The ionization energy is 6.76 eV for Nb, 5.79 eV for In, 8.97 eV for Ir, 7.43 eV for Mn, 5.94 eV for Dy, 6.31 eV for Th, 10.75 eV for Rn, 5.58 eV for Pm, 21.56 eV for Ne and 5.38 eV for Ac.